Simulation summary

| Crystal | Symmetry | System | Method | Remark | Bulk modulus [GPa] | expt. |
|---|---|---|---|---|---|---|
| cubic Laves phase LaAl₂ | Fd3̄m, no. 227 | - | vdW-DF3-opt2 | - | 70 | bulk modulus = 69 GPa |
| monoclinic SrInGa | C2/m, no. 12 | - | r2SCAN | - | 43 | - |
| cubic MgYCu₂ | Fm3̄m, no. 225 | - | HISS | - | 68 | - |
| monoclinic Zn₂HfO₄ | C2/m, no. 12 | - | MACE-MPA-0+D3(BJ) (machine-learned potential) | - | 101 | - |
| tetragonal Nb₂MoSi₂ | P4/mbm, no. 127 | - | PBEsol | - | 219 | - |
| triclinic V₆O₁₁ | P1̄, no. 2 | - | r²SCAN+U | - | 198 | - |
| cubic Pt₇Au | Fm3̄m, no. 225 | - | PBEsol | - | 272 | - |
| cubic SrGeO₃ | Pm3̄m, no. 221 | at 10 GPa | AFQMC | - | 247 | SrGeO3 (Pm-3m) at ambient pressure: bulk modulus = 194 GPa (powder X-ray diffraction in a diamond anvil cell) |
| Li3Mn3Sn2 | Pn-3m | - | r2SCAN | - | 52 | - |
| Ta3NbW4 | Pmmm | - | r2SCAN | - | 252 | - |
| tetragonal Pd₃CuGa₂ | P4/mmm, no. 123 | - | HSE06 | doubtful: the cell is unstable against strain in DFT | 153 | - |
| monoclinic GeS | P2₁/m, no. 11 | - | r²SCAN+rVV10 | - | 28 | GeS (alpha-SnS type, Pnma): bulk modulus = 40.7 GPa |